{"formula": "ScZr2Al intermetallic", "sg": "I-4m2, no. 119", "xc": "DFT-r2SCAN", "elastic constant (C11) [GPa]": 134, "elastic constant (C12) [GPa]": 79.5, "elastic constant (C13) [GPa]": 55.6, "elastic constant (C33) [GPa]": 141, "elastic constant (C44) [GPa]": 56.8, "elastic constant (C66) [GPa]": 75.3}
{"formula": "lanthanum platinum iodide La4Pt2I", "sg": "R-3m, no. 166", "xc": "r²SCAN+rVV10", "barrier to sliding [meV/Å²]": 16.00, "barrier to sliding, at the harder gap if there are two [meV/Å²]": 16.00}
{"formula": "Y3Co7Cu2", "sg": "R-3m", "xc": "DFT-r2SCAN", "bulk modulus [GPa]": 121}
{"formula": "dicalcium aluminate", "sg": "Immm, no. 71", "xc": "MACE-MPA-0 (machine-learned potential)", "volume [Å³/atom]": 18}
{"formula": "C9H10N2OS", "sg": "P21, no. 4", "experimental value": "volume 10.15 Å³/atom (100 K, diffraction)", "xc": "r²SCAN+rVV10", "volume [Å³/atom]": 10}
{"formula": "Mg2P2Se6", "sg": "R-3, no. 148", "case": "V_P", "xc": "r²SCAN+rVV10 with HSE06 band edges", "emission width at 300 K (hole capture at charge 0) [eV]": 0.40}
{"formula": "Sc3Hf5 intermetallic", "sg": "Pmm2, no. 25", "xc": "DFT-r2SCAN", "density [g/cm³]": 9.25}
{"formula": "Ta3Mo intermetallic", "sg": "Immm, no. 71", "case": "with the lattice vectors of Zr3Mo", "xc": "HSE03", "remark": "without LO-TO splitting", "highest zone-center phonon frequency [cm-1]": 162}
{"formula": "Nb2Co3Zn intermetallic", "sg": "P63/mmc, no. 194", "xc": "DFT-r2SCAN", "site moments (Nb) [μB]": 0.45, "site moments (Co) [μB]": 1.89}
{"formula": "potassium bismuth tungstate", "sg": "C2/c, no. 15", "xc": "DFT-r2SCAN", "rms displacement at 298 K (W, a) [Å]": 0.076, "rms displacement at 298 K (W, b) [Å]": 0.073, "rms displacement at 298 K (W, c) [Å]": 0.073, "rms displacement at 298 K (O, a) [Å]": 0.109, "rms displacement at 298 K (O, b) [Å]": 0.103, "rms displacement at 298 K (O, c) [Å]": 0.103}
{"formula": "WNi3 intermetallic", "sg": "Pmmn, no. 59", "xc": "DFT-r2SCAN", "absorption of a small sphere in water (400 to 700 nm) [μm²/μm³]": 7.1, "absorption of a small sphere in water (700 to 1350 nm) [μm²/μm³]": 2.7}
{"formula": "barium scandium iron oxide BaSc2FeO6", "sg": "R-3, no. 148", "xc": "DFT-r2SCAN", "formation energy [eV/atom]": -2.8}
{"formula": "Ti5Mn3 intermetallic", "sg": "P4/mmm, no. 123", "xc": "DFT-r2SCAN", "states at the Fermi level per eV per atom of its element (Ti 3d)": 0.51, "states at the Fermi level per eV per atom of its element (Mn 3d)": 0.72}
{"formula": "yttrium palladium sulfide Y7Pd2S2", "sg": "Imm2, no. 44", "xc": "DFT-r2SCAN", "net magnetic moment [μB/atom]": 0.1}
{"formula": "CdSiTeO6", "sg": "P-31c, no. 163", "xc": "DFT-r2SCAN", "energy above hull [meV/atom]": 19, "cohesive energy [eV/atom]": 4.57, "density [g/cm³]": 5.90, "formation energy with spin-orbit coupling [eV/atom]": -1.773}
{"formula": "zinc oxide", "sg": "P3m1, no. 156", "case": "+2.4% uniaxial strain parallel to [11-20]", "experimental value": "unstrained ZnO (P63mc): volume 11.80 Å³/atom (diffraction)", "xc": "rigid-ion Morse (force field)", "volume [Å³/atom]": 12}